Within r²SCAN+U, Ag3Ni2F7 in I4/mmm is found to have a ΔE_hull of 32 meV atom⁻¹ and a density of 6.14 g/cm^3.
Within r²SCAN+U, nickel gallate (NiGa2O4) in Imma, orthorhombic (remark: has imaginary modes; without LO-TO splitting) is found to have a highest optical phonon frequency at Γ of 709 cm-1.
RhBaS2 in Cmcm, orthorhombic was studied in HSE06, where its largest unsigned sphere-projected magnetic moment among rhodium sites equals 0.23 Bohr magnetons.
Within r²SCANh, HgSe in Pnma (-2.25% biaxial strain in the (100) plane) is found to have a calculated band gap of 0.81 eV. In the lab, unstrained HgSe (F-43m) shows a band gap of 0.0 eV (zero-gap material).
Within r²SCAN, RhNi4Hf in F-43m, cubic is found to have an incompressibility of 218 GPa.
BaCoPuO5 in C2/c was studied in r²SCAN+U, where its barium electric field gradient (Vzz) equals 21.2 ×10²¹ V/m², its ηQ(Ba) equals 0.20, its Ba NQCC (absolute value) equals 121 MHz, its maximum barium nuclear quadrupole resonance (NQR) frequency equals 60.8 MHz, its cobalt electric field gradient (Vzz) equals 1.83 ×10²¹ V/m² and its ηQ(Co) equals 0.69.
Within r²SCAN, Ag2ZnAl in Pmm2 is found to have a L* value of 90, a CIELAB red-green coordinate a* of -1, a b* coordinate in CIELAB colour space of 3 and a CIELAB chroma of 4.
Within r²SCAN+rVV10, Y4CTe3 in Cmmm, orthorhombic is found to have an average Bader volume per Y atom of 16.4 Å3, an average Bader volume per C atom of 24.0 Å3 and an average Bader volume per Te atom of 39.4 Å3.
HfZr3Pd2 in P4mm was studied in PBEsol, where its lowest optical-branch frequency at the BZ center (negative for an imaginary mode) equals 71.83 cm-1.
Within r²SCAN, 1:2 ordered perovskite barium calcium niobate (remark: without LO-TO splitting) is found to have a highest optical phonon frequency at Γ of 818 cm-1. In the lab, it shows a highest zone-centre phonon of 820.5 cm⁻¹ (powder, 295 K, Raman).
Within r²SCANh, Ag2Lu in I4/mmm, tetragonal is found to have an enthalpy of formation of -0.31 eV per atom.
ordered Rb0.5K0.5H in R-3m, rhombohedral was studied in r²SCAN shifted to the HSE06 gap, where its long-wavelength refractive index equals 1.59, its high-frequency dielectric constant equals 2.54, its n(589 nm) equals 1.64, its birefringence in the long-wavelength limit equals 0.001, its 589 nm birefringence equals 0.001 and its Abbe number Vd equals 17.
Within r²SCAN, In2S3 in C2/m is found to have a B/G of 1.58, a longitudinal wave speed cL of 4.37 km/s, a transverse elastic wave velocity vt of 2.56 km/s, an average sound velocity of 2.84 km/s, a θ_Debye of 296 K and a minimum phonon thermal conductivity of 0.65 W/m-K.
Within HSE06, CaAl2Se4 in Cccm is found to have an enthalpy of formation of -1.37 eV per atom.
Within r²SCAN+U, CuFeO5P in Pnma, orthorhombic is found to have a copper electric field gradient (Vzz) of -13.8 ×10²¹ V/m², a ηQ(Cu) of 0.29, a Cu NQCC (absolute value) of 73.5 MHz, a maximum copper nuclear quadrupole resonance (NQR) frequency of 37.2 MHz, an iron electric field gradient (Vzz) of -3.69 ×10²¹ V/m² and a ηQ(Fe) of 0.72.
Within r²SCAN+rVV10, YSe3 in Cmcm is found to have a DOS(EF) of 0.18 per eV per atom.
Within r²SCAN+rVV10 with HSE06 band edges, Al on Mg's site in MgCdTe2 in Cm (site 2a at 0 0 0, in the growth that favours it most) is found to have a charge-state +1 formation energy (EF at the VB maximum) of -1.17 eV, a charge-state 0 formation energy (EF at the VB maximum) of 1.18 eV and a charge-state -1 formation energy (EF at the VB maximum) of 3.65 eV.
Within r²SCAN+rVV10, Rb2CmCl5 in Pnma, orthorhombic is found to have a ΔE_hull of 0.0 meV atom⁻¹, a crystal binding energy relative to isolated atoms of 4.07 eV per atom, a density of 4.30 g/cm^3, a net magnetic moment of 0.00 μB per formula unit and an energy of formation including the spin-orbit interaction of -2.513 eV per atom.
Within r²SCAN with HSE06 band edges, the LaSi/AlP(110) metal-semiconductor junction (remark: this method failed a lab check: a barrier's change between two contacts on one III–V crystal; this method failed a lab check: a barrier's change between two nitrides or other such compounds on Si or Ge) is found to have an electron injection barrier of 0.649 eV and a hole injection barrier of 1.61 eV.
Sn2PaK3O6 in P-3m1, trigonal was studied in r²SCAN, where its average volume per atom equals 19.1 Å³/atom.
Within r²SCAN, AlCu5 in C2/m, monoclinic is found to have a real part of the relative permittivity at 633 nm of -13 and an imaginary part of the relative permittivity at 633 nm of 3.3.
Within r²SCAN, V2CuSe4 in Fd-3m, cubic is found to have an interband part of Im ε(ω) at a photon energy of 3 eV of 10 and an interband part of Im ε(ω) at a photon energy of 5 eV of 6.9.
AlMgDy in P-62m, hexagonal was studied in time-dependent LDA, where its energy of the dominant peak in the electron energy-loss spectrum from time-dependent DFT equals 13.0 eV.
Within r²SCAN+U, VSnMgF6 in P-31c, trigonal is found to have a magnesium electric field gradient (Vzz) of 0.36 ×10²¹ V/m², a ηQ(Mg) of 0.00, a Mg NQCC (absolute value) of 1.75 MHz, a maximum magnesium nuclear quadrupole resonance (NQR) frequency of 0.525 MHz, a tin electric field gradient (Vzz) of -1.73 ×10²¹ V/m² and a ηQ(Sn) of 0.00.